Computed values

Crystal & Space group & Case & Theory & Remark & Result & observed \\
\hline
Pb$_2$SSe & No. 156 & - & HSE06 & - & theoretical smallest direct gap 1.693 eV & PbS0.5Se0.5 (alloy, Fm-3m): band gap 0.33 eV (300 K) \\
KHgAs & No. 194 & - & r2SCAN+rVV10 & - & theoretical band-gap energy 0.00 eV & band gap 0.14 eV (single crystal, thermal activation fit of resistivity) \\
L21 ScPd$_2$Ga & - & - & LDA & - & lowest q = 0 optical phonon frequency ν$_{opt}$ (minus sign if imaginary) 100.9 cm^-1 & - \\
KZnInTe$_3$ & No. 9 & - & r2SCAN & - & mean atomic volume 38.0 Å³ per atom & - \\
LiLu$_2$NbO$_6$ & No. 31 & NSP calculation & r2SCAN & - & ρ 7.10 g/cc; atomization energy per atom 6.70 eV per atom & - \\
BaCaBi$_2$ & No. 11 & - & r2SCAN+rVV10 & - & formation energy -0.92 eV per atom & - \\
TaNb$_2$C$_3$ & No. 71 & -3.6% biaxial strain parallel to (100) & PW91 & - & density of states within about 0.2 eV of the Fermi energy 0.333 states/eV per atom & - \\
LiCuIn2S4 & I-4 & - & r2SCAN, Reuss's bound at 300 K & - & r2SCAN Reuss-averaged bulk modulus at 300 K 53 GPa & - \\
Ge$_2$SSe & No. 26 & ultrathin sheet, 3-layer slab & rVV10 & - & cleavage energy E$_{cl}$ 0.54 J/m^2 & - \\
BaCu$_2$Se$_2$ & No. 139 & -1.5% equibiaxial strain in (001), other strain components zero & r2SCAN & doubtful & directionally averaged hole effective mass (harmonic mean) 0.345 m₀ & - \\
diamond-cubic Ge & Fd-3m & at 1 GPa & PBEsol & doubtful: the gap is so narrow that the bands may be crossed or inverted & theoretical band-gap energy 0.05 eV & - \\
PdTe2 & P-3m1 & at 3 GPa & r2SCAN & - & mean atomic volume 23.9 Å³ per atom & PdTe2 (P-3m1) at ambient pressure: volume 23.90 Å³/atom (113 K, diffraction) \\
TiV$_2$CN$_2$ & No. 187 & lattice parameters set to TiW$_2$CN$_2$ values & PBEsol & - & density of states within about 0.2 eV of the Fermi energy 0.673 states/eV per atom; degree of spin polarisation around E$_F$ -21.18 %; maximum local spin moment 0.436 μ_B; orientationally averaged unscreened plasma frequency 3.165 eV; intraband plasma energy for polarisation parallel to the basal plane 3.526 eV; Drude plasma frequency for light polarized along c 2.275 eV & - \\
CsRb2InF6 & C2/c & - & r2SCAN & - & mean atomic volume 22.3 Å³ per atom & - \\
body-centered tetragonal NbO$_2$ & No. 88 & - & r2SCAN & - & formation energy -2.79 eV per atom & formation enthalpy -796.2 kJ/mol (298 K) \\
TlInS$_2$ & No. 227 & - & r2SCAN+rVV10 & - & formation energy -0.64 eV per atom & - \\
LaBiHI$_2$ & No. 164 & - & r2SCAN & - & theoretical minimum direct band gap 0.82 eV & - \\
BaAl2 & P6/mmm & - & r2SCAN & - & mean atomic volume 31.7 Å³ per atom & - \\
ZrWTi$_2$Si$_4$ & No. 119 & - & PBEsol & - & second-order elastic constant C$_{33}$ 338.1 GPa; second-order elastic constant C$_{44}$ 6.41 GPa; Poisson's ratio from the Hill-averaged bulk and shear moduli 0.382 & - \\
CsCuTe & No. 63 & - & DD-r2SCANH with spin-orbit coupling & - & offset of the lowest direct gap above the band gap computed with DD-r²SCANH 0.10 eV & - \\
KMo4S8 & P-6m2 & - & r2SCAN & - & formation energy -1.01 eV per atom & - \\
RbZnP & No. 194 & gap: HSE06, wavelength: 589, thickness: 500 & r2SCAN with independent particles and HSE06's gap, where absorption reaches 1 per μm & - & photon energy at which the absorption coefficient reaches 1 μm⁻¹ 1.49 eV & - \\
CsNa$_2$YCl$_6$ & No. 7 & - & r2SCAN+rVV10 & - & formation energy -2.42 eV per atom & - \\
sphalerite (ZnS) & - & N dopant on a S site, on 1 of 16 sublattice sites & LDA & doubtful & substitutional energy 2.32 eV & - \\